Computed values

HfGa2Sr3O8 (P-3m1) was studied in r2SCAN meta-GGA, where its minimum Ga–O interatomic distance equals 1.75 Å, its minimum Hf–O interatomic distance equals 2.06 Å and its minimum Sr–O interatomic distance equals 2.25 Å.
Hg3MgS4 (P-43m) was studied in PET-OMAD-S (machine-learned potential), where its incompressibility equals 58 GPa.
InLa3Ag2 (P4/mmm) was studied in SevenNet-0 (machine-learned potential), where its ΔEf equals -0.4 eV per atom.
Within r2SCAN meta-GGA, GaAuCu4 (Pmmn) is found to have a DOS(EF) (with SOC) of 0.29 per eV per atom.
Within PET-OMAD-S (machine-learned potential), HgPbZnCdS4 (Cm) is found to have a volume per atom of 25 Å^3/atom.
Within r2SCAN meta-GGA, In2Cu2PdNiTi2 (P-4m2) is found to have a reflection dip wavelength λ_dip of 460 nm and a reflectance R(λ_dip) of 41 %.
C22H32N2O11 (P1) was studied in r2SCAN+rVV10, where its average Bader charge of C equals 0.36 e, its average Bader charge of H equals 0.25 e, its average Bader charge of O equals -1.25 e and its average Bader charge of N equals -1.15 e.
Within HSE06 hybrid DFT, silver lanthanum double tungstate (I-4) is found to have a volume per atom of 14 Å^3/atom.
Ti on W's site in amorphous WO3 (mean over sites) was studied in HSE06 hybrid DFT (remark: this method failed its lab check; a learned potential made the glass; the carrier often lies away from the defect), where its E(2-/3-) - E_VBM equals 3.55 eV and its E_CBM - E(2-/3-) equals 0.22 eV.
Within r2SCAN with HSE06 band edges, ZrNi on Ga2AsP(001) (remark: this method failed its lab check) is found to have an n-type Schottky barrier height of 0.87 eV and a p-type Schottky barrier height of 0.94 eV.
Within r2SCAN with spin–orbit coupling, Ir3NiCo4 (C2/m) is found to have a magnetocrystalline anisotropy energy per unit volume of 24.8 MJ/m³, a magneto-crystalline anisotropy energy E_MCA of 3.1 meV per magnetic atom, a μ₀H_a of 47 T, a magnetic hardness parameter κ of 4.22, an upper limit of the energy product of 348 kJ/m³ and a magnetic polarization J (spin only) of 1.32 T.
Sb2Te2S (R-3m) was studied in HSE06 with spin–orbit coupling, where its intrinsic thermopower at 300 K equals -64 uV/K, its intrinsic thermopower at 600 K equals -45 uV/K and its intrinsic thermopower at 900 K equals -23 uV/K.
Within r2SCAN meta-GGA, Ba5B3O9F (Pnma) is found to have a volume per atom of 16 Å^3/atom. In the lab, it shows a volume of 16.12 Å³/atom (293 K, diffraction).
PtSe (P42/m) was studied in r2SCAN shifted to the HSE06 gap, where its ordinary refractive index at 589 nm equals 4.79 and its refractive index n in the crystallographic c direction at λ = 589 nm equals 5.26.
Within r2SCAN meta-GGA, SrUO4 (Pbcm) (at 300 K) is found to have a frequency at which the normalised accumulated lattice thermal conductivity reaches 50% of 64 cm^-1 and a frequency at which the normalised accumulated lattice thermal conductivity reaches 90% of 441 cm^-1.
Electron transport in rock-salt scandium monophosphide (Fm-3m) was studied in HSE06 with spin–orbit coupling, where its (S²σ/τ)_max at T = 300 K equals 0.90 ×10¹⁰ W/(m K² s), its (S²σ/τ)_max at T = 600 K equals 3.6 ×10¹⁰ W/(m K² s) and its (S²σ/τ)_max at T = 900 K equals 7.9 ×10¹⁰ W/(m K² s).